First-principles data

1. hexagonal ordered Ge0.5Sn0.5Se0.5Te0.5 (space group P6_3mc): HSE06 computed smallest direct gap 1.159 eV, hole mass (harmonic mean over directions) 0.448 m_e
2. orthorhombic ordered CdS0.6Te0.4 (space group Imm2), biaxial ε∥ = -0.75%, (010) plane: r²SCAN computed smallest direct gap 0.677 eV
3. monoclinic Au2MgSiS3Se (space group Cm): r2SCANh computed smallest direct gap 2.408 eV, median energy of the optical transitions 6.060 eV
4. triclinic NbTe2Br2 (space group P-1): HSE06+D3(BJ) computed smallest direct gap 1.204 eV
5. tetragonal CuAgSO4 (space group I-4): PBEsol+D3(BJ) computed smallest direct gap 0.635 eV
6. tetragonal ordered Sn0.125Si0.875 (space group P-4m2), +1% biaxial strain parallel to (001), zero out-of-plane strain: HSE06 computed smallest direct gap 0.941 eV
7. rhombohedral ordered Mg0.2Zn0.8Se0.6Te0.4 (space group R3m): LDA computed smallest direct gap 0.428 eV
8. monoclinic ordered In0.5Ga0.25Al0.25P (space group Cm), biaxial ε∥ = -1.2%, (100) plane: M06 computed smallest direct gap 2.303 eV
9. orthorhombic potassium metaniobate, biaxial ε∥ = -1.2%, (001) plane: DD-RSH-CAM computed smallest direct gap 5.511 eV
10. hexagonal LiSr2AgSb2 (space group P-6m2): HSE06 computed smallest direct gap 1.270 eV, hole mass (harmonic mean over directions) 0.133 m_e
11. In4Al3Sb6As (space group R3m): HSE06 computed smallest direct gap 0.204 eV
12. monoclinic chlorine monofluoride (ClF) (space group P2_1/c), under 3 GPa: LDA computed smallest direct gap 1.344 eV
13. monoclinic ordered Mg0.25Cd0.5Zn0.25Se (space group Pm), under 0.5 GPa: evGW@r2SCAN computed smallest direct gap 2.578 eV
14. chalcopyrite lithium indium ditelluride, biaxial ε∥ = +2.4%, (110) plane: B1WC computed smallest direct gap 2.095 eV [experiment: unstrained LiInTe2 (tetragonal, I-42d): band gap 1.5 eV (direct)]
15. MgMoN2 (space group P63/mmc), at 3 GPa: r²SCAN computed smallest direct gap 1.776 eV
16. α-trizinc diphosphide, biaxial ε∥ = -2%, (001) plane: GW (G0W0 from r2SCAN) computed smallest direct gap 0.856 eV [experiment: unstrained Zn3P2 (P42/nmc): band gap 1.5 eV (300 K, direct)]
17. GaAlB2N4 (space group Cm), -1.6% biaxial strain in the (100) plane: LAK computed smallest direct gap 4.980 eV
18. CsRbLi2SiO4 (space group P-1): M08-SO computed smallest direct gap 8.328 eV
19. CaAgSbO4 (space group I-4), on the lattice of CaAgAsO4: HSE06 computed smallest direct gap 2.760 eV
20. chalcopyrite CuBSe2, biaxial ε∥ = +1%, (100) plane: r2SCANh computed smallest direct gap 2.386 eV, median energy of the optical transitions 5.732 eV
21. zircon-type ScVO4 (space group I41/amd): HSE06 computed smallest direct gap 4.232 eV [experiment: optical gap 3.49 eV (77 K, lowest band of the luminescence excitation spectrum)]
22. tetragonal KMg4Sb3 (space group P4/mmm): HSE06 computed smallest direct gap 1.625 eV, hole mass (harmonic mean over directions) 0.468 m_e, elastic constant C11 63.98 GPa, elastic constant C12 8.50 GPa, elastic constant C13 8.16 GPa, elastic constant C33 34.79 GPa
23. α-cristobalite germanium oxide (space group P4_12_12), biaxial ε∥ = +2%, (110) plane: PBE0 computed smallest direct gap 6.200 eV [experiment: unstrained GeO2 (rutile, P42/mnm): band gap 4.68 eV]
24. La2Sn2S3OCl2 (space group Pm): r²SCAN computed smallest direct gap 2.030 eV
25. orthorhombic ordered Ga0.25Al0.75N (space group Amm2), biaxial ε∥ = -1%, (001) plane: HSE06 computed smallest direct gap 4.538 eV [experiment: Ga0.25Al0.75N (alloy, wurtzite, P63mc): band gap 5.25 eV (film, 300 K, deep-UV photoluminescence)]
26. PbZnBr2I2 (space group C2/m): r2SCAN+D3(BJ) computed smallest direct gap 2.890 eV
27. alpha-plumbous oxide (space group P4/nmm): CAM-B3LYP computed smallest direct gap 5.908 eV [experiment: smallest direct gap 2.84 eV (300 K, optical absorption)]
28. orthorhombic CBrN (space group Pmmn), in the CIN lattice: LDA computed smallest direct gap 5.180 eV
29. cubic TiAuIn (space group F-43m), in the HfAuIn lattice: r²SCAN computed smallest direct gap 0.871 eV
30. Cd2YSbO6 (space group R3), on the lattice of Cd2YBiO6: QSGW computed smallest direct gap 4.192 eV
31. rhombohedral ordered AlP0.5Sb0.5 (space group R3m), under 4 GPa: rSCAN computed smallest direct gap 0.938 eV
32. delafossite AgInO2 (space group R-3m), +2.4% uniaxial strain along [1-100]: optB86b-vdW computed smallest direct gap 0.961 eV [experiment: unstrained AgInO2 (3-layer polytype, R-3m): smallest direct gap 3.0 eV (powder, diffuse reflectance)]